DFT results

Q: What does DFT (r2SCAN) give for AgMg2Y (space group F-43m, no. 216)?
A: The lowest optical phonon at the zone centre (negative if imaginary) is 102.8 cm⁻¹, the mean linear thermal expansion coefficient at 300 K is 18.11 10⁻⁶/K, the mean Grüneisen parameter at 300 K is 1.676, the heat capacity at constant pressure at 300 K is 98.56 J/(mol K) and the entropy at 298.15 K is 149.52 J/(mol K).

Task: estimate the PET-OMAD-S (machine-learned potential) result for AuO4Sb (space group C2/c, no. 15).
Answer: lowest optical phonon at the zone centre (negative if imaginary) 88.86 cm⁻¹, mean linear thermal expansion coefficient at 300 K 8.719 10⁻⁶/K, mean Grüneisen parameter at 300 K 0.482, heat capacity at constant pressure at 300 K 113.70 J/(mol K) and entropy at 298.15 K 126.60 J/(mol K)

Task: estimate the DFT (r2SCAN) result for platinum ditelluride (PtTe2) (space group Pa-3, no. 205).
Answer: lowest optical phonon at the zone centre (negative if imaginary) 51.64 cm⁻¹, heat capacity at constant pressure at 300 K 75.00 J/(mol K) and entropy at 298.15 K 137.49 J/(mol K)
When PtTe2 (P-3m1) is measured, the standard entropy is 28.92 cal/(mol K) (298 K). When PtTe2 (moncheite, P-3m1) is measured, the heat capacity is 75.4 J/(mol K) (298 K).

Q: What does DFT (PBEsol) give for magnesium sulphate (MgSO4) (space group Cmcm, no. 63) (at a pressure of 2.5 GPa)?
A: The lowest optical phonon at the zone centre (negative if imaginary) is 146.0 cm⁻¹, the mean linear thermal expansion coefficient at 300 K is 10.89 10⁻⁶/K, the mean Grüneisen parameter at 300 K is 1.036, the heat capacity at constant pressure at 300 K is 96.24 J/(mol K) and the entropy at 298.15 K is 87.60 J/(mol K).
Experimentally, MgSO4 (Cmcm) at ambient pressure has a linear thermal expansion coefficient of 12.5 10⁻⁶/K (300 K, neutron powder diffraction). Experimentally, MgSO4 (orthorhombic) at ambient pressure has a standard entropy of 91.6 J/(mol K) (298 K). Experimentally, MgSO4 (phase not stated) at ambient pressure has a heat capacity of 23.06 cal/(mol K) (298 K).

Q: What does DFT (PBEsol) give for CoPdSi (space group F-43m, no. 216)?
A: The lowest optical phonon at the zone centre (negative if imaginary) is 247.1 cm⁻¹, the mean linear thermal expansion coefficient at 300 K is 7.930 10⁻⁶/K, the mean Grüneisen parameter at 300 K is 1.675, the heat capacity at constant pressure at 300 K is 67.98 J/(mol K) and the entropy at 298.15 K is 78.00 J/(mol K).

Q: What does DFT (r2SCAN) give for CuMo3 (space group Cmmm, no. 65)?
A: The lowest optical phonon at the zone centre (negative if imaginary) is 80.66 cm⁻¹, the mean linear thermal expansion coefficient at 300 K is 7.458 10⁻⁶/K, the mean Grüneisen parameter at 300 K is 1.952, the heat capacity at constant pressure at 300 K is 96.36 J/(mol K) and the entropy at 298.15 K is 125.08 J/(mol K).

Task: estimate the DFT (r2SCAN) result for CrV3 (space group Fm-3m, no. 225).
Answer: lowest optical phonon at the zone centre (negative if imaginary) 243.8 cm⁻¹, mean linear thermal expansion coefficient at 300 K 7.805 10⁻⁶/K, mean Grüneisen parameter at 300 K 1.616, heat capacity at constant pressure at 300 K 95.72 J/(mol K) and entropy at 298.15 K 108.56 J/(mol K)

Q: What does PET-OMAD-S (machine-learned potential) give for ruthenium ditelluride (RuTe2) (space group Pa-3, no. 205)?
A: The lowest optical phonon at the zone centre (negative if imaginary) is 91.30 cm⁻¹, the mean linear thermal expansion coefficient at 300 K is 7.365 10⁻⁶/K, the mean Grüneisen parameter at 300 K is 1.391, the heat capacity at constant pressure at 300 K is 71.55 J/(mol K) and the entropy at 298.15 K is 99.57 J/(mol K).
In experiments on it, the heat capacity is 72.42 J/(mol K) (powder, 298.15 K, adiabatic calorimetry) and the standard entropy is 94.95 J/(mol K) (powder, 298.15 K, adiabatic calorimetry).